At the r2SCAN meta-GGA level, CaAg2Zn2 (space group I4/mmm) shows a free-carrier plasma frequency of 6.38 eV, a root-mean-square Fermi velocity of 8.80 ×10⁵ m/s, a product of resistivity and mean free path of 11.2 ×10⁻¹⁶ Ω m², a lowest plasma frequency ω_p of 6.35 eV, a max. plasma freq. of 6.44 eV and a resistivity × MFP along the best axis of 11.1 ×10⁻¹⁶ Ω m².

At the r2SCAN meta-GGA level, AlCu2Y3 (space group P4/mmm) shows a free-carrier plasma frequency of 3.49 eV, a root-mean-square Fermi velocity of 3.95 ×10⁵ m/s, a product of resistivity and mean free path of 17.6 ×10⁻¹⁶ Ω m², a lowest plasma frequency ω_p of 3.03 eV, a max. plasma freq. of 3.70 eV and a resistivity × MFP along the best axis of 16.1 ×10⁻¹⁶ Ω m².

According to r2SCAN meta-GGA, HfLa3P4 (space group Cmmm) has a free-carrier plasma frequency of 3.62 eV, a root-mean-square Fermi velocity of 7.17 ×10⁵ m/s, a product of resistivity and mean free path of 27.1 ×10⁻¹⁶ Ω m², a lowest plasma frequency ω_p of 3.58 eV, a max. plasma freq. of 3.70 eV and a resistivity × MFP along the best axis of 26.4 ×10⁻¹⁶ Ω m².

According to r2SCAN meta-GGA, Pd8Ti2P (space group Immm) has a free-carrier plasma frequency of 2.81 eV, a root-mean-square Fermi velocity of 3.91 ×10⁵ m/s, a product of resistivity and mean free path of 26.3 ×10⁻¹⁶ Ω m², a lowest plasma frequency ω_p of 1.66 eV, a max. plasma freq. of 3.56 eV and a resistivity × MFP along the best axis of 16.0 ×10⁻¹⁶ Ω m².

According to r2SCAN meta-GGA, Bi2AuPd9 (space group P4/mmm) has a free-carrier plasma frequency of 2.47 eV, a root-mean-square Fermi velocity of 2.60 ×10⁵ m/s, a product of resistivity and mean free path of 25.1 ×10⁻¹⁶ Ω m², a lowest plasma frequency ω_p of 2.16 eV, a max. plasma freq. of 2.61 eV and a resistivity × MFP along the best axis of 23.8 ×10⁻¹⁶ Ω m².

According to r2SCAN meta-GGA, Zn8Co4Y (space group I4/mmm) has a free-carrier plasma frequency of 3.98 eV, a root-mean-square Fermi velocity of 4.72 ×10⁵ m/s, a product of resistivity and mean free path of 16.7 ×10⁻¹⁶ Ω m², a lowest plasma frequency ω_p of 3.21 eV, a max. plasma freq. of 4.31 eV and a resistivity × MFP along the best axis of 14.3 ×10⁻¹⁶ Ω m².

According to r2SCAN meta-GGA, Ga3Au4PdLa2 (space group P-4m2) has a free-carrier plasma frequency of 4.54 eV, a root-mean-square Fermi velocity of 5.33 ×10⁵ m/s, a product of resistivity and mean free path of 14.0 ×10⁻¹⁶ Ω m², a lowest plasma frequency ω_p of 3.21 eV, a max. plasma freq. of 5.08 eV and a resistivity × MFP along the best axis of 11.3 ×10⁻¹⁶ Ω m².

At the r2SCAN meta-GGA level, Sn4MnNb (space group P6222) shows a free-carrier plasma frequency of 3.07 eV, a root-mean-square Fermi velocity of 4.01 ×10⁵ m/s, a product of resistivity and mean free path of 23.4 ×10⁻¹⁶ Ω m², a lowest plasma frequency ω_p of 2.11 eV, a max. plasma freq. of 3.45 eV and a resistivity × MFP along the best axis of 18.9 ×10⁻¹⁶ Ω m².

At the r2SCAN meta-GGA level, Ni3Si2 (space group Cmcm) shows a free-carrier plasma frequency of 2.23 eV, a root-mean-square Fermi velocity of 2.68 ×10⁵ m/s, a product of resistivity and mean free path of 29.6 ×10⁻¹⁶ Ω m², a lowest plasma frequency ω_p of 1.72 eV, a max. plasma freq. of 2.45 eV and a resistivity × MFP along the best axis of 24.8 ×10⁻¹⁶ Ω m².

According to r2SCAN meta-GGA, Ti4NiS8 (space group R-3m) has a free-carrier plasma frequency of 1.89 eV, a root-mean-square Fermi velocity of 2.35 ×10⁵ m/s, a product of resistivity and mean free path of 35.3 ×10⁻¹⁶ Ω m², a lowest plasma frequency ω_p of 1.26 eV, a max. plasma freq. of 2.14 eV and a resistivity × MFP along the best axis of 28.2 ×10⁻¹⁶ Ω m².

According to r2SCAN+U, Sr2TiTaO6 (space group P4/mmm) has a free-carrier plasma frequency of 2.65 eV, a root-mean-square Fermi velocity of 5.07 ×10⁵ m/s, a product of resistivity and mean free path of 36.6 ×10⁻¹⁶ Ω m², a lowest plasma frequency ω_p of 0.09 eV, a max. plasma freq. of 3.25 eV and a resistivity × MFP along the best axis of 24.4 ×10⁻¹⁶ Ω m².

At the r2SCAN meta-GGA level, Sr3Zn2Al3 (space group Cmcm) shows a free-carrier plasma frequency of 2.91 eV, a root-mean-square Fermi velocity of 3.84 ×10⁵ m/s, a product of resistivity and mean free path of 26.8 ×10⁻¹⁶ Ω m², a lowest plasma frequency ω_p of 1.94 eV, a max. plasma freq. of 3.91 eV and a resistivity × MFP along the best axis of 15.9 ×10⁻¹⁶ Ω m².

According to r2SCAN+rVV10, GaAu2AgTe4 (space group I-42m) has a free-carrier plasma frequency of 3.51 eV, a root-mean-square Fermi velocity of 4.98 ×10⁵ m/s, a product of resistivity and mean free path of 22.1 ×10⁻¹⁶ Ω m², a lowest plasma frequency ω_p of 3.28 eV, a max. plasma freq. of 3.61 eV and a resistivity × MFP along the best axis of 20.3 ×10⁻¹⁶ Ω m².

At the r2SCAN meta-GGA level, Ru3CeSi2 (space group P6/mmm) shows a free-carrier plasma frequency of 3.40 eV, a root-mean-square Fermi velocity of 2.75 ×10⁵ m/s, a product of resistivity and mean free path of 16.0 ×10⁻¹⁶ Ω m², a lowest plasma frequency ω_p of 1.84 eV, a max. plasma freq. of 5.29 eV and a resistivity × MFP along the best axis of 7.64 ×10⁻¹⁶ Ω m².

At the r2SCAN meta-GGA level, In4Pt3Ba (space group R-3m) shows a free-carrier plasma frequency of 4.39 eV, a root-mean-square Fermi velocity of 6.67 ×10⁵ m/s, a product of resistivity and mean free path of 19.6 ×10⁻¹⁶ Ω m², a lowest plasma frequency ω_p of 2.77 eV, a max. plasma freq. of 5.01 eV and a resistivity × MFP along the best axis of 15.2 ×10⁻¹⁶ Ω m².

Experiment gives In (I4/mmm) a plasma energy of 10.9 eV (unrestricted Drude plus two-Lorentz fit). According to r2SCAN meta-GGA, bcc indium has a free-carrier plasma frequency of 10.73 eV, a root-mean-square Fermi velocity of 16.3 ×10⁵ m/s and a product of resistivity and mean free path of 7.06 ×10⁻¹⁶ Ω m².

According to r2SCAN meta-GGA, Pd2Cu2Zn7 (space group Imm2) has a free-carrier plasma frequency of 6.88 eV, a root-mean-square Fermi velocity of 9.53 ×10⁵ m/s, a product of resistivity and mean free path of 10.4 ×10⁻¹⁶ Ω m², a lowest plasma frequency ω_p of 6.35 eV, a max. plasma freq. of 7.74 eV and a resistivity × MFP along the best axis of 8.60 ×10⁻¹⁶ Ω m².

According to r2SCAN meta-GGA, MgCaSr5 (space group P4/mmm) has a free-carrier plasma frequency of 1.53 eV, a root-mean-square Fermi velocity of 2.49 ×10⁵ m/s, a product of resistivity and mean free path of 60.1 ×10⁻¹⁶ Ω m², a lowest plasma frequency ω_p of 0.85 eV, a max. plasma freq. of 1.77 eV and a resistivity × MFP along the best axis of 45.8 ×10⁻¹⁶ Ω m².

At the r2SCAN meta-GGA level, GaInScY (space group P4mm) shows a free-carrier plasma frequency of 3.77 eV, a root-mean-square Fermi velocity of 4.56 ×10⁵ m/s, a product of resistivity and mean free path of 19.3 ×10⁻¹⁶ Ω m², a lowest plasma frequency ω_p of 3.66 eV, a max. plasma freq. of 3.82 eV and a resistivity × MFP along the best axis of 19.0 ×10⁻¹⁶ Ω m².

At the r2SCAN meta-GGA level, Cu2Ni15Sc2 (space group R-3m) shows a free-carrier plasma frequency of 3.38 eV, a root-mean-square Fermi velocity of 2.24 ×10⁵ m/s, a product of resistivity and mean free path of 12.6 ×10⁻¹⁶ Ω m², a lowest plasma frequency ω_p of 3.34 eV, a max. plasma freq. of 3.48 eV and a resistivity × MFP along the best axis of 11.2 ×10⁻¹⁶ Ω m².

According to r2SCAN meta-GGA, Rh5Sc2P2 (space group P4/mmm) has a free-carrier plasma frequency of 3.49 eV, a root-mean-square Fermi velocity of 4.19 ×10⁵ m/s, a product of resistivity and mean free path of 18.3 ×10⁻¹⁶ Ω m², a lowest plasma frequency ω_p of 3.31 eV, a max. plasma freq. of 3.57 eV and a resistivity × MFP along the best axis of 17.0 ×10⁻¹⁶ Ω m².

At the r2SCAN meta-GGA level, Zn6AgNi (space group P4/mmm) shows a free-carrier plasma frequency of 7.41 eV, a root-mean-square Fermi velocity of 11.1 ×10⁵ m/s, a product of resistivity and mean free path of 10.2 ×10⁻¹⁶ Ω m², a lowest plasma frequency ω_p of 6.36 eV, a max. plasma freq. of 7.89 eV and a resistivity × MFP along the best axis of 9.24 ×10⁻¹⁶ Ω m².

At the r2SCAN+rVV10 level, VPdK2Se4 (space group Fddd) shows a free-carrier plasma frequency of 1.40 eV, a root-mean-square Fermi velocity of 1.78 ×10⁵ m/s, a product of resistivity and mean free path of 56.1 ×10⁻¹⁶ Ω m², a lowest plasma frequency ω_p of 1.10 eV, a max. plasma freq. of 1.70 eV and a resistivity × MFP along the best axis of 36.9 ×10⁻¹⁶ Ω m².

According to r2SCAN meta-GGA, Co6TiZr5 (space group C2/m) has a free-carrier plasma frequency of 2.92 eV, a root-mean-square Fermi velocity of 3.22 ×10⁵ m/s, a product of resistivity and mean free path of 20.8 ×10⁻¹⁶ Ω m², a lowest plasma frequency ω_p of 1.65 eV, a max. plasma freq. of 3.45 eV and a resistivity × MFP along the best axis of 15.2 ×10⁻¹⁶ Ω m².

According to r2SCAN meta-GGA, Ni2AuTe3 (space group P-3m1) has a free-carrier plasma frequency of 3.07 eV, a root-mean-square Fermi velocity of 4.76 ×10⁵ m/s, a product of resistivity and mean free path of 26.3 ×10⁻¹⁶ Ω m², a lowest plasma frequency ω_p of 2.67 eV, a max. plasma freq. of 3.24 eV and a resistivity × MFP along the best axis of 24.0 ×10⁻¹⁶ Ω m².

According to r2SCAN meta-GGA, Au3PtPd4 (space group I4/mmm) has a free-carrier plasma frequency of 5.53 eV, a root-mean-square Fermi velocity of 5.13 ×10⁵ m/s, a product of resistivity and mean free path of 10.8 ×10⁻¹⁶ Ω m², a lowest plasma frequency ω_p of 5.27 eV, a max. plasma freq. of 5.66 eV and a resistivity × MFP along the best axis of 10.1 ×10⁻¹⁶ Ω m².

At the r2SCAN meta-GGA level, NbSrGe3 (space group P63/mmc) shows a free-carrier plasma frequency of 3.08 eV, a root-mean-square Fermi velocity of 5.41 ×10⁵ m/s, a product of resistivity and mean free path of 29.4 ×10⁻¹⁶ Ω m², a lowest plasma frequency ω_p of 2.76 eV, a max. plasma freq. of 3.23 eV and a resistivity × MFP along the best axis of 27.7 ×10⁻¹⁶ Ω m².

At the r2SCAN meta-GGA level, Ga4Rh4Sr3 (space group I-43m) shows a free-carrier plasma frequency of 2.26 eV, a root-mean-square Fermi velocity of 3.11 ×10⁵ m/s and a product of resistivity and mean free path of 32.8 ×10⁻¹⁶ Ω m².

According to r2SCAN meta-GGA, InPtMg2Sr (space group I4mm) has a free-carrier plasma frequency of 5.58 eV, a root-mean-square Fermi velocity of 7.51 ×10⁵ m/s, a product of resistivity and mean free path of 12.6 ×10⁻¹⁶ Ω m², a lowest plasma frequency ω_p of 5.44 eV, a max. plasma freq. of 5.84 eV and a resistivity × MFP along the best axis of 12.6 ×10⁻¹⁶ Ω m².

According to r2SCAN meta-GGA, Ti3Fe5 (space group P4/mmm) has a free-carrier plasma frequency of 4.30 eV, a root-mean-square Fermi velocity of 3.50 ×10⁵ m/s, a product of resistivity and mean free path of 9.98 ×10⁻¹⁶ Ω m², a lowest plasma frequency ω_p of 4.18 eV, a max. plasma freq. of 4.36 eV and a resistivity × MFP along the best axis of 9.32 ×10⁻¹⁶ Ω m².

At the r2SCAN meta-GGA level, Ni7Mg2 (space group C2/m) shows a free-carrier plasma frequency of 4.52 eV, a root-mean-square Fermi velocity of 3.50 ×10⁵ m/s, a product of resistivity and mean free path of 10.1 ×10⁻¹⁶ Ω m², a lowest plasma frequency ω_p of 4.14 eV, a max. plasma freq. of 4.74 eV and a resistivity × MFP along the best axis of 8.99 ×10⁻¹⁶ Ω m².

At the r2SCAN meta-GGA level, NiLa2Ba (space group R3m) shows a free-carrier plasma frequency of 1.69 eV, a root-mean-square Fermi velocity of 2.20 ×10⁵ m/s, a product of resistivity and mean free path of 41.3 ×10⁻¹⁶ Ω m², a lowest plasma frequency ω_p of 1.51 eV, a max. plasma freq. of 1.78 eV and a resistivity × MFP along the best axis of 38.8 ×10⁻¹⁶ Ω m².